DFT results

Zn6In2N in Fm-3m by PET-OMat-S (machine-learned potential) => lowest optical phonon at the zone centre (negative if imaginary) 42.12 cm⁻¹
Cd₂Zn₃S₄Se in R3m by DFT (r2SCAN) => lowest optical phonon at the zone centre (negative if imaginary) 31.84 cm⁻¹, mean lattice thermal conductivity at 300 K 6.787 W/(m K), lattice thermal conductivity across the c axis at 300 K 7.886 W/(m K), mean lattice thermal conductivity at 300 K with a single isotope of each element 6.978 W/(m K)
Ti₂WIn in P4/mmm, uniaxial strain ∥ [110]: +3% by PET-OMat-S (machine-learned potential) => lowest optical phonon at the zone centre (negative if imaginary) 108.3 cm⁻¹
In₃GaP₃As in Amm2 by DFT (PBEsol) => lowest optical phonon at the zone centre (negative if imaginary) 50.71 cm⁻¹
stannite Ag₂CdSnSe₄, +4.5% (110) biaxial strain by optB88-vdW => lowest optical phonon at the zone centre (negative if imaginary) 28.88 cm⁻¹
lithium zinc phosphate (LiZnPO₄) in I4̄, uniaxial strain ∥ [100]: -0.5% by DFT (r2SCAN) => lowest optical phonon at the zone centre (negative if imaginary) 172.0 cm⁻¹, mean electronic relative permittivity 2.596, long-wavelength refractive index (mean over directions) 1.611
BaCo₂Sn₂ in I4/mmm, at the lattice parameters of BaIr₂Sn₂ by DFT (PBEsol) => lowest optical phonon at the zone centre (negative if imaginary) 58.10 cm⁻¹
cubic antiperovskite Mg₃NSb, at 4 gigapascals by DFT (PBEsol) => lowest optical phonon at the zone centre (negative if imaginary) 167.5 cm⁻¹, mean lattice thermal conductivity at 300 K 10.21 W/(m K), mean lattice thermal conductivity at 300 K with a single isotope of each element 10.54 W/(m K)
InVO₂ in R3̄m, +4.5% [0001]/[11̄00] shear strain by PET-OMat-S (machine-learned potential) => lowest optical phonon at the zone centre (negative if imaginary) 24.24 cm⁻¹
Sc₄TiN₅ in I4/mmm by PET-OMAD-S (machine-learned potential) => lowest optical phonon at the zone centre (negative if imaginary) 167.1 cm⁻¹
Lu₃FeSb in P4/mmm, at the lattice parameters of La₃FeSb by PET-OMat-S (machine-learned potential) => lowest optical phonon at the zone centre (negative if imaginary) -33.63 cm⁻¹
cadmium silicon phosphide chalcopyrite, under biaxial strain of +2% in the (100) plane, other dimensions fixed by DFT (r2SCAN) => lowest optical phonon at the zone centre (negative if imaginary) 71.39 cm⁻¹, mean electronic relative permittivity 9.731, long-wavelength refractive index (mean over directions) 3.119; vs lab value: unstrained CdSiP2 (I-42d): refractive index = 3.16 (at 1067 nm, in the basal plane, quoted index for the OPO signal beam)
PdAu4Sn in C2/m, +0.75% biaxial strain in the (010) plane by DFT (r2SCAN) => lowest optical phonon at the zone centre (negative if imaginary) 37.09 cm⁻¹
SrLaNO in R3m by DFT (PBEsol) => lowest optical phonon at the zone centre (negative if imaginary) 88.34 cm⁻¹, mean electronic relative permittivity 6.146, mean lattice thermal conductivity at 300 K 5.163 W/(m K), lattice thermal conductivity across the c axis at 300 K 5.716 W/(m K), lattice thermal conductivity along the c axis at 300 K 4.058 W/(m K), mean lattice thermal conductivity at 300 K with a single isotope of each element 5.169 W/(m K)
PtAu3 in C2/m, -1.2% biaxial strain in the (001) plane by DFT (PBEsol) => lowest optical phonon at the zone centre (negative if imaginary) 70.45 cm⁻¹
ZrSn₂S₂Se₄ in P3m1, uniaxial strain ∥ [0001]: +2.4% by MACE-MPA-0+D3(BJ) (machine-learned potential) => lowest optical phonon at the zone centre (negative if imaginary) 16.36 cm⁻¹